- zincblende magnesium monosulfide: HSE06 theoretical electronic band gap 4.53 eV
- HfO2: monoclinic HfO2 with 3 C and 1 Ti added, and 1 Hf and 1 O removed, in charge state +2, structure 7afe04: PBEsol energy referenced to the starting point -2.27 eV
- calcium gold arsenide (CaAuAs) (F-43m): PBEsol mass density 7.588 g/cm3, mean distance to the closest neighbouring atom 2.809 Å, cell parameter a 6.488 Å, average distance from the As site to its 4 nearest neighbors 2.809 Å
- WC-type vanadium(III) nitride (P-6m2): r2SCAN mean density of states in a window of roughly ±0.2 eV centred on E_F 0.122 states/eV per atom
- K2Ga2As2O7 (R-3m): HSE06 theoretical lowest direct bandgap 5.57 eV
- hafnium platinum silicide (HfPtSi) (Pnma), (001) facet, film 15.0 angstroms in thickness: PBEsol mean distance to the closest neighbouring atom 2.541 Å, film thickness t from the outermost nuclear positions 13.64 Å, shortest interatomic distance 2.426 Å
- MoSeTe (P-6m2), under +5.4% shear between [11-20] and [1-100]: optB88-vdW strain energy E_s 11.45 meV per atom, shearing stress (τ) 2.875 GPa
- ZrTiO4 (I41/amd): PBE enthalpy of formation -3.16 eV atom⁻¹; vs lab value: ZrTiO4 (orthorhombic alpha-PbO2 type, disordered, Pbcn): formation enthalpy -2015 kJ/mol (powder, 298 K, oxide-melt solution calorimetry with tabulated oxide enthalpies)